Calculated properties

Compound; Space group; Case; observed; Functional; Remark; Atomic volume [A^3/atom]
Fe6 Ga3 Mn1; P2_1/m; -; -; DFT (r2SCAN); -; 12.7
MgSb2Te4; R-3m; -; -; r²SCAN+rVV10; -; 31.2
Cu1 Mg4 Pt1; I422; -; -; BLYP; -; 19.3
Cl2 Cs1 F1 Li2; Cmcm; -; -; r²SCAN+rVV10; -; 23.6
CuPbF6; P-31c; -; -; SevenNet-0 (machine-learned potential); -; 14.9
CdI2-type SiS2; P-3m1; -; SiS2 (I-42d): volume = 21.34 Å³/atom (diffraction); r²SCAN+rVV10; -; 18.2
B1 Cu1 Se2; Pna2_1; -; -; HSE06+D3; -; 16.4
S2 Sb1; C2; -; -; PET-OMat-S+D3(BJ) (machine-learned potential); -; 22.7
Hf1 O4 Sn1; P2/c; -; -; r²SCANh; -; 12.0
S2 Se1 Te1 Zn4; P222_1; 2 + 2 superlattice; -; PET-OMat-S (machine-learned potential); -; 23.2
MgHgO2; R-3m; -; -; DFT (r2SCAN); -; 13.3
C2 N1 Y6; C2/m; -; -; r²SCAN+rVV10; -; 22.1
Ag4Zn2Ga; Cmmm; -; -; DFT (r2SCAN); -; 17.0
Ge1 La1 Pt1; I4_1md; -; -; DFT (r2SCAN); -; 23.1
C6H10Cl4N4Pt; P-1; at 1.5 GPa; C6H10Cl4N4Pt (P-1) at ambient pressure: volume = 12.77 Å³/atom (293 K, diffraction); HSE06+D3; -; 11.6
HfCo2Ni2Ga3; P-4m2; -; -; DFT (r2SCAN); -; 12.6
Hf2 Mn1 O5; Cmcm; -; -; hybrid DFT (HSE06); -; 13.8
Mg3FeInN4; P2/m; -; -; DFT (r2SCAN); -; 12.1
Fe1 Mn2 Nb3; P4/mmm; -; -; DFT (r2SCAN); -; 14.3
Bi6 Nd14 O15; P-4m2; -; -; r²SCAN+rVV10; -; 21.5
SiC (silicon carbide); P3m1; -; SiC (R3m): volume = 10.36 Å³/atom (diffraction); DFT (PBEsol); -; 10.3
Fe1 Ga2 O12 P3; C2; -; -; r²SCAN+U; -; 13.1
Cu3 Ga1; I4/mmm; -; -; r²SCAN+rVV10; -; 12.0
Cu1 Nb8; I4/mmm; -; -; HISS; -; 17.3
C16H8F4I2N2O2; P-1; -; volume = 12.67 Å³/atom (90 K, diffraction); PET-OMat-S+D3(BJ) (machine-learned potential); doubtful: it relaxed to a cell whose proportions differ from the given one's by over 8%; 12.5
LiTlIrF6; C2/c; -; -; DFT (r2SCAN); -; 16.3
Ag1 Al7 La2; P-4m2; -; -; DFT (PBEsol); -; 20.6
F2 I4 Na2 Pb1; I4/mmm; -; -; DFT (PBEsol); -; 30.3
Al7 As6 Ga1 P2; Pm; +1% biaxial strain in the (100) plane; -; DFT (r2SCAN); -; 22.5
Ga1 S4 Sr1 Tl1; P4/nbm; -; -; DFT (LDA); -; 23.1
As1 Mo3; Pm-3n; -; -; DFT (r2SCAN); -; 15.1
CuAlS2; P-4m2; -; CuAlS2 (I-42d): volume = 18.57 Å³/atom (diffraction); PET-OMAD-S (machine-learned potential); -; 18.0